Na2SrPbF6 (R3) / r²SCAN shifted to the HSE06 gap+SOC / threshold energy for direct absorption of 1 per micrometer: 5.81 eV / calculated E_onset − Eg: 0.03 eV / threshold energy for direct absorption of 10 per micrometer: 5.91 eV / α_direct at λ = 589 nm: 0.00 per μm / ideal solar cell efficiency η (thickness L = 0.5 μm, direct absorption): 0.0 %
RhSrRbF6 (Imma, orthorhombic) / HSE06 / calculated min. direct gap: 3.36 eV / calculated band gap including spin-orbit coupling: 3.32 eV
alpha-germanium monosulfide, (100) facet, Ge termination above S, from the bulk band edges / r²SCAN+rVV10 / surface ionization energy: 4.96 eV [observed: GeS (orthorhombic layered, Pnma): surface ionisation energy 5.74 eV (XPS)]
CdCu2SiTeSe3 (Cm, monoclinic), vacant Te site / r²SCAN with HSE06 band edges / (2+/0) charge transition level above the VBM: 0.12 eV / (2+/0) charge transition level below the CBM: 1.25 eV / (0/-) charge transition level above the VBM: 1.26 eV / (0/-) charge transition level below the CBM: 0.11 eV
Cs3NdHo2Se6 (C2/m) / HSE06 (remark: 4f levels left out) / calculated energy band gap: 2.56 eV
CuSbAsO6 (C2/c, monoclinic) / r²SCAN+U / enthalpy of formation: -1.31 eV atom⁻¹
Ti3HfN4 (Pm-3m, cubic) / PBEsol+SOC / phonon energy ħω below which 50% of the resistivity ρ(77 K) arises: 22 meV
VZnLa2O6 (P21/c, monoclinic) / r²SCAN+U / density-of-states mass of conduction electrons: 11 mₑ / effective density of states at the conduction band edge at 300 K: 9.7e+20 per cm³ / E(next same-spin CB) − E(lowest CB): 0.00 eV / hole effective mass: 10 mₑ / DOS effective mass m*_DOS (holes): 10 mₑ / effective valence band density of states (300 K): 8.5e+20 per cm³